DFT results

Crystal, Space group, System, Theory, Volume [Å^3/atom], measured
GdSeF, P4/nmm, -, DFT (PBE), 19, -
Y2SeCl2, R-3m, -, r²SCAN+rVV10, 25, -
FeZnSb2, P-3m1, -, DFT (PBEsol), 19, -
La2FeScO6, R-3, -, r²SCAN+U, 13, -
Rb2Cu2TiSe4, P42/nnm, -, r²SCAN+rVV10, 25, -
BaCaPb, Pnma, -, hybrid DFT (HSE06), 39, -
FeO(SO4), P4/n, -, r²SCAN+U, 11, -
zincblende BP, F-43m, at a pressure of 4 GPa, DFT (PBEsol), 11, BP (F-43m) at ambient pressure: volume 11.77 Å³/atom (diffraction)
Lu3SbS6, R3, -, r²SCAN+rVV10, 24, -
ScHTe, P-6m2, -, DFT (r2SCAN), 17, -
GaAlAs2, Cm, -, DFT (PBEsol), 23, -
UCuSn, P63/mmc, -, DFT (r2SCAN), 23, -
In2Te3, Imm2, -, r²SCAN+rVV10, 36, In2Te3 (F-43m): volume 35.18 Å³/atom (diffraction)
Sr4Re7O28Br, P-4, spin polarization neglected, DFT (r2SCAN), 22, -
Li4Cr2RuO7, P1, -, r²SCAN+rVV10, 9, -
cubic SrF2, Fm-3m, -, MS2, 16, volume 15.54 Å³/atom (diffraction)
Cs2AuSbCl6, Fm-3m, -, DFT (r2SCAN), 30, -
CsKLa2O4, Pm, -, DFT (r2SCAN), 20, -
rock-salt ScBi, Fm-3m, -, PET-OMAD-S (machine-learned potential), 26, -
As, Pm-3m, -, DFT (r2SCAN), 20, "As (R-3m): volume 21.52 Å³/atom (299 K, diffraction)"
NaTl-type LiCd, Fd-3m, -, PET-OMAD-S (machine-learned potential), 18, -
ZrNi2Si2, I4/mmm, -, r²SCAN+rVV10, 13, volume 13.61 Å³/atom (diffraction)
B2 YAu, Pm-3m, -, DFT (PBE), 23, volume 22.54 Å³/atom (diffraction)
defect chalcopyrite HgAl2Te4, -, -, r²SCAN+rVV10, 32, -
vacancy-ordered double perovskite Cs2PdBr6, -, -, r²SCAN+rVV10, 33, -
ThSbTe, P4/nmm, -, r²SCAN+D4, 30, -
AlSb, F-43m, +1.5% biaxial strain in the (001) plane, PET-OMat-S (machine-learned potential), 31, unstrained AlSb (F-43m): volume 28.86 Å³/atom (diffraction)
VIrSi, F-43m, -, r²SCAN+rVV10, 15, -
HfSiC2, P3m1, +2% strain applied along the [1-100] axis, DFT (PBEsol), 13, -
Na3TaSe4, I-43m, -, DFT (PBE), 27, -
M'-type YTaO4, -, -, DFT (LDA), 12, volume 12.21 Å³/atom (diffraction)
Rb3Na2Os2O11, P1, -, DFT (r2SCAN), 17, -